Simulation summary

Task: estimate the r²SCAN result for Ag7Ga2Al2 [Imm2].
Answer: absorption of a small sphere in water (400 to 700 nm) 16 μm²/μm³ and absorption of a small sphere in water (700 to 1350 nm) 3.7 μm²/μm³

Q: What does GGA-PBEsol give for RbCuMnTe2 (rubidium copper manganese telluride) [I-4m2] (uniaxial [001] strain of -2.4%)?
A: The calculated band gap is 0.00 eV.

Q: What does HSE06 give for HfZr5N3 (hafnium zirconium nitride) [Cmmm]?
A: The calculated band gap is 0.00 eV.

Task: estimate the r²SCAN result for the Ca-Sc-Zr-Pt compound CaScZrPt2 [I-4m2].
Answer: unscreened plasma energy of free electrons 3.10 eV, least unscreened plasma energy over polarisations 3.00 eV, lowest plasmon 12.11 eV, sunlight absorbed by an opaque piece 51 %, daylight through a 10 nm film 32 % and width of hyperbolic range 0.00 eV

Q: What does r²SCAN give for MgNiRh2C (magnesium nickel rhodium carbide) [P4/mmm]?
A: The permittivity at 633 nm (ε1) is -6.1 and the permittivity at 633 nm (ε2) is 26.

Task: estimate the r²SCAN result for the Lu-Ag compound LuAg4 [I4/m].
Answer: resistivity times mean free path along worst axis 16.7 ×10⁻¹⁶ Ω m²

Q: What does r²SCAN give for the Sr-Ag-In compound SrAg6In2 [P4/mmm]?
A: The volume is 22.0 Å³ per atom.

Q: What does r2SCAN+rVV10 give for non-crystalline Te0.53As0.47 (remark: a learned potential made the glass)?
A: The mean Born charge (As) is 0.76 e and the mean Born charge (Te) is -0.68 e.

Task: estimate the r²SCAN result for the Mg-Zn-Ga compound MgZn2Ga8 [C2/m].
Answer: elastic constant (C11) 65.4 GPa, elastic constant (C12) 49.3 GPa, elastic constant (C13) 48.5 GPa, elastic constant (C22) 93.6 GPa, elastic constant (C23) 48.6 GPa and elastic constant (C33) 59.2 GPa

Task: estimate the r2SCAN+rVV10 with HSE06 band edges result for a Zr(10-11) (P6_3/mmc)/SnSe(100) (Pnma) Schottky contact (remark: this method failed a lab check: a barrier's change between two metals on one substrate).
Answer: electron barrier 0.28 eV and hole barrier 0.70 eV

Task: estimate the r²SCAN result for P on C's site next to S on C's site in C [Fd-3m] (remark: P_C–S_C(+3) may not be converged).
Answer: binding energy (positive if they attract) (P_C(+1) + S_C(+2) → P_C–S_C(+3)) -3.25 eV

Q: What does r2SCAN+rVV10 give for HoTl(111) (Pm-3m) grown on Tm(0001) (P6_3/mmc)?
A: The work of separation is 2.19 J/m², the shortest distance across is 2.94 Å and the contact potential is 0.74 eV.

Task: estimate the r2SCAN+rVV10 result for Sn2O(C4O4)·H2O [C2/m].
Answer: energy above hull 324 meV/atom, cohesive energy 5.14 eV/atom, density 3.71 g/cm³ and formation energy with spin-orbit coupling -0.886 eV/atom

Q: What does HSE06 give for BiInS3 (bismuth indium sulfide) [Pnma]?
A: The calculated band gap is 1.49 eV.
Measurements on BiInS3 (Pnma) find a band gap of 1.3 eV (film, 500 nm, optical absorption).

Task: estimate the r²SCAN result for La12AlSi5 (lanthanum aluminum silicide) [Immm].
Answer: bulk modulus 43 GPa

Q: What does r²SCAN give for BaAsF5 [Pbcm]?
A: The formation energy is -3.09 eV per atom.

Q: What does r2SCAN+U give for K2NaFeF6 [Fm-3m]?
A: The electron density of states mass is 29 m_e, the effective density of conduction states at 300 K is 3.8e+21 per cm³, the distance to the next conduction band of its spin is 0.00 eV, the hole mass is 10 m_e, the hole density of states mass is 11 m_e and the effective density of valence states at 300 K is 8.8e+20 per cm³.

Task: estimate the r²SCAN result for Zr2CrCoIr2Al2 [P-4m2].
Answer: interband ε2 (0.5 eV) 7.8, interband ε2 (0.75 eV) 12, interband ε2 (1 eV) 17, interband ε2 (1.25 eV) 21, interband ε2 (1.5 eV) 21 and interband ε2 (2 eV) 17

Q: What does HSE06 give for CuHgSBr [Pbam]?
A: The calculated least direct gap is 1.64 eV, the calculated band gap with spin-orbit coupling is 1.61 eV and the calculated least direct gap with spin-orbit coupling is 1.65 eV.

Task: estimate the r²SCAN result for GdY15O24 (gadolinium yttrium oxide) [C2] (T/K = 300).
Answer: frequency below which heat is carried in 100 nm grains (50%) 75 cm-1 and frequency below which heat is carried in 100 nm grains (90%) 185 cm-1

Task: estimate the r²SCAN result for orthorhombic URe2 (+2% (001) biaxial strain).
Answer: volume 18.2 Å³ per atom
Measurements on unstrained URe2 (Cmcm) find a volume of 18.12 Å³/atom (diffraction).

Task: estimate the r²SCAN result for the Ni-Rh-Pt compound NiRh2Pt6 [C2/m].
Answer: volume 14.6 Å³ per atom

Task: estimate the r2SCAN shifted to the HSE06 gap with spin–orbit coupling result for Na2Pb2InBr7 (sodium lead indium bromide) [Imm2].
Answer: refractive index at long wavelengths 2.18, electronic permittivity 4.74, refractive index at 589 nm 2.36, birefringence at long wavelengths 0.138, birefringence at 589 nm 0.210 and onset of direct absorption at 1 per μm 1.73 eV

Q: What does r²SCAN give for PdTeSe2 [P2/c]?
A: The mean Bader basin volume (Pd) is 16.1 Å³, the mean Bader basin volume (Te) is 33.7 Å³ and the mean Bader basin volume (Se) is 23.8 Å³.

Task: estimate the r²SCAN result for MgZnGe2O6 [C2/c].
Answer: elastic constant (C11) 204 GPa, elastic constant (C12) 67.6 GPa, elastic constant (C13) 66.6 GPa, elastic constant (C22) 176 GPa, elastic constant (C23) 93.1 GPa and elastic constant (C33) 255 GPa

Task: estimate the r²SCAN result for the La-Mn-In compound LaMnIn4 [Pmma].
Answer: plasma frequency 2.45 eV, rms Fermi velocity 4.06 ×10⁵ m/s, resistivity times mean free path 36.7 ×10⁻¹⁶ Ω m², lowest plasma frequency 1.94 eV, highest plasma frequency 2.74 eV and resistivity times mean free path along best axis 29.1 ×10⁻¹⁶ Ω m²

Task: estimate the r²SCAN result for the (11-20) surface plane of Ba-Rh-Ni compound Ba2RhNi2 [R-3m] (8.5-Å-thick slab).
Answer: density of states within about 0.2 eV of the Fermi level 0.994 states/eV per atom

Task: estimate the HSE06 result for the random-alloy phase of LuVxCr1−xO3 (x = 0.75) [Pnma].
Answer: calculated band gap 2.53 eV

Task: estimate the HSE06 result for ordered Ta1.5Nb0.5W [P4/mmm] (remark: without LO-TO splitting).
Answer: highest zone-center phonon 207 cm⁻¹

Q: What does r²SCAN give for Ge2ON2 [Cmc2_1] (remark: signs depend on the cell's orientation)?
A: The piezoelectric strain coefficient (d15) is 7.5 pC/N, the piezoelectric strain coefficient (d24) is 1.0 pC/N, the piezoelectric strain coefficient (d31) is 0.9 pC/N, the piezoelectric strain coefficient (d32) is -0.9 pC/N and the piezoelectric strain coefficient (d33) is -1.4 pC/N.

Task: estimate the GGA-PBEsol result for GdSnC (gadolinium tin carbide) [P4/nmm] (at the lattice parameters of GdSnO).
Answer: magnetic moment 2.24 μB per atom

Q: What does r2SCAN+rVV10 shifted to the HSE06 gap give for KCeSiS4 [P2_1/m]?
A: The refractive index at long wavelengths is 2.02, the electronic permittivity is 4.09, the refractive index at 589 nm is 2.07, the birefringence at long wavelengths is 0.064, the birefringence at 589 nm is 0.073 and the Abbe number is 30.